Computed values

| Compound | Symmetry | Case | Theory | Result | experimental value |
|---|---|---|---|---|---|
| Ge, doped with 10^19.15 cm⁻³ Ga, grown at 700 °C | - | - | VASP (PBEsol with hybrid band edges) | log10 of the hole concentration in cm⁻³ 19.15; solid solubility as log10(atoms/cm³) 20.49; dopant supersaturation -0.666 eV | - |
| hafnium vanadium niobium nitride (HfV2NbN4) | P-6m2 | - | PET-OMAD-S (machine-learned potential) | modulus of rigidity (Hill average) 155.6 GPa; Young's modulus (Voigt–Reuss–Hill average) 396.4 GPa; elastic stiffness constant C11 509.4 GPa; elastic stiffness constant C12 176.2 GPa; elastic stiffness constant C13 176.3 GPa; elastic stiffness constant C33 555.3 GPa | - |
| Na3CuOTe | I4mm | - | DFT (r2SCAN) | ion-clamped dielectric constant 3.78; min. optical phonon freq. 77 cm⁻¹; max. Gamma-point phonon frequency (incl. LO/TO splitting) 664 cm⁻¹; frequency of Na vibrating in phase with its periodic images 171 cm⁻¹ | - |
| (100) ferroelectric orthorhombic zirconium(IV) oxide surface | - | d_slab = 5.3 Å | DFT-PBEsol | surface electron affinity 3.63 eV | ZrO2 (phase not stated): surface electron affinity 2.07 eV |
| tantalum titanium carbide (TaTiC2) | P4/mmm | - | DFT-PBEsol | volume per atom 10.5 A^3/atom | - |
| potassium tantalum oxide (K2Ta2O5) | P4/mmm | - | DFT (r2SCAN) | ΔEf -2.59 eV atom⁻¹ | - |
| aluminium tribromide | C2/m | - | r²SCAN+rVV10 | magnetic moment per atom 0.00 Bohr magnetons per atom | - |
| clausthalite (lead monoselenide) | - | (001) plane strained biaxially by +0.75% | DFT-PBEsol | volume per atom 28.8 A^3/atom | unstrained PbSe (Fm-3m): volume 28.71 Å³/atom (diffraction) |